crystal	symmetry	system	functional	remark	result	experimental value
ferroelectric LN (LiNbO3)	-	-	PET-OMAD-S (machine-learned potential)	-	coefficient of linear expansion at 300 K averaged over the three principal axes 11.03 ppm/°C; macroscopic Grüneisen parameter at 300 K 1.209; C_P(T = 300 K) 97.05 J/(mol K); entropy at 298.15 K 88.85 J/(mol K)	linear thermal expansion coefficient 10 10⁻⁶/K (273 to 673 K, mean linear coefficient), heat capacity 93 J/(mol K) (single crystal, congruent composition), standard entropy 85.4 J/(mol K) (hexagonal, 298 K)
HfTiMo	Imma	-	a learned potential, harmonic, on a structure that the potential relaxed and DFT didn't	-	upper-to-lower edge frequency ratio of the lowest phonon band gap (machine-learning potential, 1 if no gap) 1; zero-point vibrational energy (ZPVE) from a machine-learning interatomic potential 28.0 meV/atom; MLIP vibrational entropy S_vib at 298 K 107.4 J/(mol K)	-
lithium manganese(III) oxide (LiMnO₂)	Pmmn	-	harmonic phonons (r2SCAN+U, with PBE+U's Born charges)	-	first phononic bandgap edge ratio f_upper/f_lower from r2SCAN+U (1 when there is no gap) 1; zero-point vibrational energy (ZPVE) calculated with r2SCAN+U 67.6 meV/atom; lattice vibrational entropy at 298 K from r²SCAN+U harmonic phonons 68.8 J/(mol K); vibrational heat capacity C_v at 298 K from r2SCAN+U harmonic phonons 76.4 J/(mol K)	-
calcium-intercalated graphite (C₆Ca)	-	-	PBEsol, quasi-harmonic to first order, at constant pressure	-	isobaric heat capacity C_p at 300 K (PBEsol) 84.7 J/(mol K)	-
Al₉Ir₃La₂	Cmcm	-	r2SCAN, quasi-harmonic to first order, at constant pressure, with the electrons' part, if any	-	r2SCAN isobaric heat capacity at 300 K 322 J/(mol K)	-
TlY₃Zn₂	P-3m1	-	DFT (PBEsol)	-	coefficient of linear expansion at 300 K averaged over the three principal axes 11.86 ppm/°C; macroscopic Grüneisen parameter at 300 K 1.353; C_P(T = 300 K) 151.74 J/(mol K); entropy at 298.15 K 266.88 J/(mol K)	-
rocksalt tantalum monocarbide (TaC)	Fm-3m	-	DFT (PBEsol)	-	coefficient of linear expansion at 300 K averaged over the three principal axes 5.145 ppm/°C; macroscopic Grüneisen parameter at 300 K 1.916; C_P(T = 300 K) 37.16 J/(mol K); entropy at 298.15 K 40.54 J/(mol K)	linear thermal expansion coefficient 6.7 10⁻⁶/K (polycrystal, 298 to 1273 K), heat capacity 36.68 J/(mol K) (294.5 K), standard entropy 10.1 cal/(mol K) (298 K, S298 - S0, without zero-point entropy)
ReTi₅V₂	I4/mmm	double counting: fixed, kelvin: 600	PBEsol+DMFT at 600 K with a fixed double counting	-	magnetic-ion share of the DMFT DOS at the gap edge where that share is smaller (0 if gapless or if a wide band sets the gap) 0.0 %; electronic heat capacity coefficient by DMFT 65.6 mJ/(mol K²)	-
sodium tetrafluoroaurate (NaAuF₄)	P4/mbm	element: Na	a learned potential, harmonic, on a structure that the potential relaxed and DFT didn't	-	upper-to-lower edge frequency ratio of the lowest phonon band gap (machine-learning potential, 1 if no gap) 1.91; zero-point vibrational energy (ZPVE) from a machine-learning interatomic potential 48.9 meV/atom; MLIP vibrational entropy S_vib at 298 K 168.6 J/(mol K); MLIP-predicted mean sodium phonon frequency 149 cm^-1; 1D u_rms (Na, 298 K, ML potential) 0.141 Å	-
BAl2As3	P3m1	-	DFT (PBEsol)	-	entropy at 298.15 K 150.42 J/(mol K)	-
NiSc	Pm-3m	4 GPa	DFT (PBEsol)	-	coefficient of linear expansion at 300 K averaged over the three principal axes 10.23 ppm/°C; macroscopic Grüneisen parameter at 300 K 1.541; C_P(T = 300 K) 48.54 J/(mol K); entropy at 298.15 K 66.84 J/(mol K)	-
C₂Hf₂NNb	I4mm	-	PET-OMAD-S (machine-learned potential)	-	frequency of the lowest Γ-point optical mode (negative values denote imaginary frequencies) 123.0 cm^-1; coefficient of linear expansion at 300 K averaged over the three principal axes 6.817 ppm/°C; macroscopic Grüneisen parameter at 300 K 1.876; C_P(T = 300 K) 115.20 J/(mol K); entropy at 298.15 K 122.52 J/(mol K)	-
BaCs₂Na₂Sb₂	R-3m	element: Ba	r2SCAN+rVV10, harmonic, at constant volume	-	harmonic vibrational heat capacity at 298 K calculated with r2SCAN 171.5 J/(mol K)	-
DyRh₂Sn	I4/mmm	-	PBEsol, quasi-harmonic to first order, at constant pressure, with the electrons' part, if any	-	isobaric heat capacity C_p at 300 K (PBEsol) 100.0 J/(mol K)	-
α-germanium monotelluride (GeTe)	R3m	1.5 GPa	DFT (PBEsol)	-	frequency of the lowest Γ-point optical mode (negative values denote imaginary frequencies) 69.57 cm^-1; coefficient of linear expansion at 300 K averaged over the three principal axes 12.10 ppm/°C; CTE perpendicular to c at 300 K 15.51 ppm/°C; α_c at 300 K 5.278 ppm/°C; macroscopic Grüneisen parameter at 300 K 1.176; C_P(T = 300 K) 49.32 J/(mol K)	GeTe (R3m) at ambient pressure: linear thermal expansion coefficient 23 10⁻⁶/K (298 K), heat capacity 51.88 J/(mol K) (298 K)
CdCu₂GeO₄	C222	element: Cu	r2SCAN, harmonic, at constant volume	relaxed again to a b axis 10% shorter than its try's	harmonic vibrational heat capacity at 298 K calculated with r2SCAN 156.0 J/(mol K)	-
MgGeS3	R-3	-	PET-OMAD-S (machine-learned potential)	-	frequency of the lowest Γ-point optical mode (negative values denote imaginary frequencies) 102.1 cm^-1; coefficient of linear expansion at 300 K averaged over the three principal axes 10.62 ppm/°C; macroscopic Grüneisen parameter at 300 K 1.205; C_P(T = 300 K) 113.15 J/(mol K); entropy at 298.15 K 131.95 J/(mol K)	-
Ag₃Sn	Pm-3m	-	DFT (PBEsol)	doubtful	entropy at 298.15 K 184.68 J/(mol K)	Ag3Sn (Pmmn): standard entropy 187.5 J/(mol K) (298.15 K, solid-state EMF at 327-427 K)
CrB-type ScSi	Cmcm	-	PBEsol, harmonic, at constant volume	-	harmonic lattice specific heat at 298 K computed with the PBEsol functional 43.6 J/(mol K)	-
ordered InP₀.₇₅As₀.₂₅	P-4m2	-	PET-OMAD-S (machine-learned potential)	-	frequency of the lowest Γ-point optical mode (negative values denote imaginary frequencies) 51.66 cm^-1; coefficient of linear expansion at 300 K averaged over the three principal axes 4.540 ppm/°C; macroscopic Grüneisen parameter at 300 K 0.583; C_P(T = 300 K) 45.96 J/(mol K); entropy at 298.15 K 67.72 J/(mol K)	-
tetragonal strontium molybdate (SrMoO4)	-	-	PET-OMAD-S (machine-learned potential)	-	frequency of the lowest Γ-point optical mode (negative values denote imaginary frequencies) 89.73 cm^-1; coefficient of linear expansion at 300 K averaged over the three principal axes 12.60 ppm/°C; macroscopic Grüneisen parameter at 300 K 1.165; C_P(T = 300 K) 117.24 J/(mol K); entropy at 298.15 K 138.18 J/(mol K)	linear thermal expansion coefficient 11.5 10⁻⁶/K (powder, 298 to 1273 K, high-temperature X-ray diffraction), Grüneisen parameter 1.034 (Hill average from single-crystal elastic constants, ultrasonic pulse), heat capacity 27.982 cal/(mol K) (298 K), standard entropy 30.8 cal/(mol K) (298 K)
ordered Ba₀.₅Ca₀.₅S	P4/mmm	-	PET-OMAD-S (machine-learned potential)	-	coefficient of linear expansion at 300 K averaged over the three principal axes 21.36 ppm/°C; macroscopic Grüneisen parameter at 300 K 2.306; C_P(T = 300 K) 49.72 J/(mol K); entropy at 298.15 K 75.70 J/(mol K)	-
ordered Zn₀.₇₅Cd₀.₂₅Se	P-43m	-	DFT (PBEsol)	-	coefficient of linear expansion at 300 K averaged over the three principal axes 6.697 ppm/°C; macroscopic Grüneisen parameter at 300 K 0.747; C_P(T = 300 K) 47.76 J/(mol K); entropy at 298.15 K 75.94 J/(mol K)	-
KF	Fm-3m	at 5 GPa	PET-OMAD-S (machine-learned potential)	-	coefficient of linear expansion at 300 K averaged over the three principal axes 18.57 ppm/°C; macroscopic Grüneisen parameter at 300 K 1.363; C_P(T = 300 K) 47.28 J/(mol K); entropy at 298.15 K 59.98 J/(mol K)	KF (Fm-3m) at ambient pressure: linear thermal expansion coefficient 31.7 10⁻⁶/K (295 K, compiled room-temperature measurements), Grüneisen parameter 1.45 (298 K, thermal expansion), heat capacity 50 J/(mol K) (298 K), standard entropy 66.57 J/(mol K) (298 K)
Ba₂Sn	P-62m	temperature: 600	PET-OMat, anharmonic (SCPH), on a structure that the potential relaxed and DFT didn't	-	vibrational entropy at 600 K by SCPH in a learned potential 216.9 J/(mol K); minimum T with no imaginary phonon modes (SCPH + MLIP) 0.0 K; σ^A (600 K, SCPH, MLIP, no zero-point motion) 0.38	-
α-ThSi2-type lanthanum disilicide	I4₁/amd	-	PBEsol with the coupling to phonons	-	Sommerfeld coefficient 5.97 mJ/(mol K²)	Sommerfeld coefficient 6 mJ/(mol K²) (ThSi2 type, polycrystal)
defect chalcopyrite ZnGa2Se4	I-4	-	PET-OMAD-S (machine-learned potential)	-	frequency of the lowest Γ-point optical mode (negative values denote imaginary frequencies) 77.43 cm^-1; coefficient of linear expansion at 300 K averaged over the three principal axes 10.97 ppm/°C; macroscopic Grüneisen parameter at 300 K 0.807; C_P(T = 300 K) 166.60 J/(mol K); entropy at 298.15 K 254.73 J/(mol K)	ZnGa2Se4 (phase not stated): heat capacity 166.6 J/(mol K) (300 K, smoothed values)
Yb2VO4	P42/ncm	-	a learned potential, harmonic, at constant volume, on a structure that the potential relaxed and DFT didn't	-	harmonic heat capacity at 298 K by a learned potential 142.8 J/(mol K)	-
cubic LaNiO₃	-	double counting: following, kelvin: 600	PBEsol+DMFT at 600 K	-	magnetic-ion share of the DMFT DOS at the gap edge where that share is smaller (0 if gapless or if a wide band sets the gap) 0.0 %; electronic heat capacity coefficient by DMFT 7.5 mJ/(mol K²)	LaNiO3 (R-3c): Sommerfeld coefficient 11.7 mJ/(mol K²) (on a single crystal)
rock-salt CsH	Fm-3m	-	DFT (PBEsol)	doubtful	coefficient of linear expansion at 300 K averaged over the three principal axes 35.04 ppm/°C; macroscopic Grüneisen parameter at 300 K 0.994; C_P(T = 300 K) 41.30 J/(mol K); entropy at 298.15 K 72.12 J/(mol K)	heat capacity 40.6 J/(mol K) (298 K)
cobalt disulfide (CoS₂)	Pnnm	double counting: fixed, kelvin: 600	PBEsol+DMFT at 600 K with a fixed double counting, paramagnetic	-	gap in the paramagnetic DMFT spectral function 0.0 eV; DMFT mass renormalization 2.8; DMFT Sommerfeld coefficient per mole of formula units 23.7 mJ/(mol K²); largest long-lived local moment along one axis in paramagnetic DMFT 0.8 Bohr magnetons; highest DMFT-calculated instantaneous local moment along the quantization axis 1.52 Bohr magnetons	CoS2 (Pa-3): band gap 0 eV (a metal, no gap), Sommerfeld coefficient 21 mJ/(mol K²) (ferromagnetic state)
B2 YAu	Pm-3m	-	PET-OMAD-S (machine-learned potential)	-	coefficient of linear expansion at 300 K averaged over the three principal axes 14.96 ppm/°C; macroscopic Grüneisen parameter at 300 K 2.195; C_P(T = 300 K) 50.42 J/(mol K); entropy at 298.15 K 100.24 J/(mol K)	-